DFT results

Task: estimate the PBE result for K2Mo3O10 (space group C2/c).
Answer: volume 18 A^3/atom
Experimentally, it has a volume of 16.02 Å³/atom (diffraction).

Q: What does r2SCAN give for the Sr-Rh-Cu-Al compound Sr2RhCuAl4 (space group Amm2, no. 38)?
A: The volume is 22 A^3/atom.

Q: What does B3LYP give for Fe2Se3O9 (space group P63/m, no. 176)?
A: The volume is 15 A^3/atom.
As measured, Fe2Se3O9 (P63/m) has a volume of 14.04 Å³/atom (293 K, diffraction).

Q: What does r2SCAN+rVV10 give for K2TlAsCl6 (space group R3)?
A: The volume is 30 A^3/atom.

Q: What does r2SCAN+rVV10 give for In7NbSe20 (indium niobium selenide) (space group P1, no. 1)?
A: The volume is 28 A^3/atom.

Task: estimate the r2SCAN result for Zr3N2 (zirconium nitride) (space group R-3m, no. 166) (ε_[1-100] = +1.2%, uniaxial).
Answer: volume 15 A^3/atom

Task: estimate the SevenNet-l3i5 (machine-learned potential) result for L21 AlCo2Ti.
Answer: volume 12 A^3/atom

Q: What does AM05+U give for Cd3Be3Se2Te4 (space group P3m1, no. 156)?
A: The volume is 26 A^3/atom.

Q: What does r2SCAN give for PtAl16Ti7O40 (platinum aluminum titanium oxide) (space group Fmm2, no. 42)?
A: The volume is 10 A^3/atom.

Q: What does r2SCAN give for Rb6Hg3F14 (rubidium mercury fluoride) (space group P3, no. 143)?
A: The volume is 22 A^3/atom.

Task: estimate the HSE06 result for GaCu2BS4 (space group I-4, no. 82).
Answer: volume 16 A^3/atom

Task: estimate the r2SCAN result for the Ir-Pd compound Ir5Pd (space group Cmmm, no. 65).
Answer: volume 14 A^3/atom

Task: estimate the Stillinger-Weber (force field) result for ZnS (space group P63mc).
Answer: volume 20 A^3/atom
Experimentally, ZnS (P63mc) has a volume of 19.78 Å³/atom (16-layer polytype, diffraction).

Q: What does r2SCAN give for MnCuSr2O3S (space group P4/nmm, no. 129)?
A: The volume is 15 A^3/atom.
In the lab, it shows a volume of 14.63 Å³/atom (diffraction).

Task: estimate the r2SCAN result for BeK2GeCl6 (space group R3, no. 146).
Answer: volume 30 A^3/atom

Task: estimate the r2SCAN result for NiThSiH (space group P3m1, no. 156).
Answer: volume 15 A^3/atom

Q: What does rVV10 give for MnNiSTe (space group R3m)?
A: The volume is 21 A^3/atom.

Task: estimate the LDA result for L12 AlFe3.
Answer: volume 11 A^3/atom

Task: estimate the r2SCAN result for Ra3GaN3 (radium gallium nitride) (space group P63/m, no. 176).
Answer: volume 25 A^3/atom

Q: What does HSE03 give for the Nb-V-Ni compound NbVNi2 (space group Imma, no. 74)?
A: The volume is 13 A^3/atom.

Task: estimate the HSE06 result for Pb4HgSe2Te3 (space group R3m).
Answer: volume 32 A^3/atom

Task: estimate the r2SCAN+rVV10 result for Tl4AtBr3 (space group Cmmm, no. 65).
Answer: volume 38 A^3/atom

Q: What does r2SCAN+U give for CaMn3Ga4O12 (space group Im-3)?
A: The volume is 10 A^3/atom.

Q: What does PBEsol give for Li5Cl4F (space group R-3m, no. 166)?
A: The volume is 15 A^3/atom.